Calculated properties

AgCu₈ [#139] | MACE-MPA-0 (machine-learned potential) | K0: 125 GPa
C₄Hf₃Ti [#65] | HSE06 | K0: 250 GPa
Sn4SbP2 [R-3m] | r2SCAN+rVV10 | K0: 56 GPa
AlMgO₄Sc [#160] | r²SCAN | K0: 180 GPa; vs measured: AlMgO4Sc (rhombohedral YbFe2O4-type layered, R-3m): bulk modulus = 143 GPa (300 K, high-pressure synchrotron powder XRD)
FeHfIrTl [#216] | PBEsol | K0: 199 GPa
FLiO₄SiSr₂ [#11] | r²SCAN | K0: 89 GPa
Al₂BaPt₂ [#139] | SevenNet-l3i5 (machine-learned potential) | K0: 57 GPa
Sr2La4Sn3O2 [I4/mmm] | MACE-MPA-0 (machine-learned potential) | K0: 48 GPa